Computed values

At the PBEsol level, cubic BeHg₃S₄ in P-43m shows a B0 of 68 GPa. At the PBEsol level, wurtzite gallium mononitride ((11-20) biaxial strain, ε = -0.8%) shows a shear sound speed (polycrystalline) of 4.161 km/s and a Debye temperature from elastic constants of 615.4 K. In the lab, unstrained GaN (P63mc) shows a transverse speed of sound of 4.444 km/s (single crystal, average of measured single-crystal elastic constants) and a Debye temperature of 592 K (calorimetric, T→0 limit from published cryogenic heat capacities).